Q: What does r²SCAN+U give for Ti<sub>4</sub>Fe<sub>3</sub>CaO<sub>12</sub> (Im-3, No. 204)?
A: The stiffness coefficient c<sub>11</sub> is 397 GPa, the stiffness coefficient c<sub>12</sub> is 127 GPa and the stiffness coefficient c<sub>44</sub> is 99.8 GPa.

Task: estimate the r²SCAN result for a random solid solution of Ca<sub>4</sub>Ir<sub>0.25</sub>Pt<sub>0.75</sub>O<sub>6</sub> (R-3c, No. 167).
Answer: cell volume per atom 12.8 A^3/atom

Task: estimate the HSE result for cesium tribromocuprate(II) (CsCuBr<sub>3</sub>) (I4/mmm, No. 139).
Answer: calculated band gap 0.52 eV
Experiment gives CsCuBr3 (orthorhombic, face-sharing octahedral dimers, C2221) a band gap of 1.8 eV (powder, 300 K, diffuse reflectance UV-Vis).

Q: What does r²SCAN give for the (114) surface of PtFe<sub>2</sub> (I4<sub>1</sub>/amd, No. 141)?
A: The surface energy is 2.08 J/m2.